La₂BaO₄ (C2/c) | r²SCAN | electrons per atom (filled shells, Ba 5p) 5.9 | band centre from the valence band top (filled shells, Ba 5p) -11.01 eV | electrons per atom (filled shells, La 5d) 1.3 | band centre from the valence band top (filled shells, La 5d) -1.64 eV | electrons per atom (filled shells, La 4f) 0.2 | band centre from the valence band top (filled shells, La 4f) -0.85 eV
C2H3KN10O3 (P21/c) | r²SCAN+rVV10 shifted to the HSE06 gap | refractive index at 589 nm (at 39° from c) 1.44 | refractive index at 589 nm (at 32° from a) 1.91 | refractive index at 589 nm (along b) 1.98
alpha-titanium nitride iodide, antisite N on the I sublattice (N_I) | r²SCAN+rVV10 with HSE06 band edges (remark: further charges may be stable) | transition level above valence band (0/-2) 0.28 eV | transition level below conduction band (0/-2) 0.26 eV
olivine-type Mn₂SiS₄ (Pnma) | r²SCAN | mean on site force constant (Mn) 71 N/m | mean on site force constant (Si) 294 N/m | mean on site force constant (S) 143 N/m
Y8GeAs3Se4 (R-3m) | r²SCAN | mean Bader basin volume (Y) 15.9 Å³ | mean Bader basin volume (Ge) 33.9 Å³ | mean Bader basin volume (As) 33.3 Å³ | mean Bader basin volume (Se) 32.8 Å³
α-quartz germanium oxide, +1.5% biaxial strain in the (0001) plane | PET-OMAD-S (machine-learned potential) | lowest optical phonon at the zone centre (negative if imaginary) 111.6 cm⁻¹
ordered In₀.₅Al₀.₅P (P3m1), at 4 GPa | DD-r²SCANH | calculated band gap 2.27 eV; vs experiment: In0.5Al0.5P (zincblende random alloy, F-43m): smallest direct gap = 2.6 eV (film, low-temperature optical absorption)
TiMg₆O₈ (Fm3̄m), p-type transport | HSE06+SOC | highest power factor over relaxation time (300 K) 32 ×10¹⁰ W/(m K² s) | highest power factor over relaxation time (600 K) 52 ×10¹⁰ W/(m K² s) | highest power factor over relaxation time (900 K) 58 ×10¹⁰ W/(m K² s)
Ir₃VCa₂ (P6₃/mmc), neutral vanadium vacancy (Vac_V), 36-atom cell, from the pure elements | optB88-vdW (remark: doubtful: it includes the strain energy of another functional's geometry) | formation energy 2.75 eV
ZrO₂ (zirconium oxide) (Pca2₁), (111) face | r²SCAN | surface energy 1.35 J/m²; vs experiment: ZrO2 (amorphous): mean surface energy = 0.7 J/m² (surface enthalpy, derived from experimental data)
Fe₂MnGe (F4̄3m), (110) face, 4.0 Å film | HSE06 (remark: doubtful) | work function 4.31 eV
Mg2Cd3ZnS6 (C222) | PET-OMAD-S (machine-learned potential) | bulk modulus 61 GPa